CoGe2 (space group I4/mcm) by PBEsol+DMFT -> coefficient of the T-linear term in the electronic heat capacity 3.993 mJ/(mol K²)
Co4Ag3 (space group R-3m), -1.5% uniaxial strain along [11-20] by PBEsol+DMFT -> coefficient of the T-linear term in the electronic heat capacity 112.07 mJ/(mol K²)
Ta₃WMo₂ (space group P4/mmm), (1 1 0)-oriented surface, 4.5 Å thick layer by PBEsol+DMFT -> coefficient of the T-linear term in the electronic heat capacity 22.338 mJ/(mol K²)
V3FeAl2C2 (space group P3m1) by PBEsol+DMFT -> coefficient of the T-linear term in the electronic heat capacity 59.704 mJ/(mol K²)
Hf2NbInC (space group P4/mmm) by PBEsol+DMFT -> coefficient of the T-linear term in the electronic heat capacity 6.100 mJ/(mol K²)
ordered Zr₁.₇₅Ti₀.₂₅N (space group Imm2) by PBEsol+DMFT -> coefficient of the T-linear term in the electronic heat capacity 2.817 mJ/(mol K²)
Ni2AgCu5 (space group C2/m), +1% uniaxial strain along [001] by PBEsol+DMFT -> coefficient of the T-linear term in the electronic heat capacity 18.112 mJ/(mol K²)
YRh₂Sn (space group I4/mmm) by PBEsol+DMFT -> coefficient of the T-linear term in the electronic heat capacity 3.820 mJ/(mol K²)
LaFe₂PN (space group Cmcm), (1 0 0)-oriented surface, 5.6 Å thick layer by PBEsol+DMFT -> coefficient of the T-linear term in the electronic heat capacity 26.910 mJ/(mol K²)
IrCo₂PdGa₄ (space group R-3m) by PBEsol+DMFT -> coefficient of the T-linear term in the electronic heat capacity 43.296 mJ/(mol K²)
CoPtSe₄ (space group C2/m), free-standing 2D crystal, N = 2 layers by PBEsol+DMFT -> coefficient of the T-linear term in the electronic heat capacity 10.008 mJ/(mol K²)
FeS (space group P4/nmm) by PBEsol+DMFT -> coefficient of the T-linear term in the electronic heat capacity 3.122 mJ/(mol K²) [experimental value: Sommerfeld coefficient 3.8 mJ/(mol K²) (from 0.4 to 15 K, from the heat capacity, on crystals)]
ReFeGe (space group P6₃/mmc) by PBEsol+DMFT -> coefficient of the T-linear term in the electronic heat capacity 16.467 mJ/(mol K²)
Ti₃In (space group Pm-3m) by PBEsol+DMFT -> coefficient of the T-linear term in the electronic heat capacity 12.732 mJ/(mol K²)
NaCu₄P₃ (space group R-3m) by PBEsol+DMFT -> coefficient of the T-linear term in the electronic heat capacity 7.880 mJ/(mol K²)
Hf₂TiAg (space group P4/mmm) by PBEsol+DMFT -> coefficient of the T-linear term in the electronic heat capacity 8.848 mJ/(mol K²)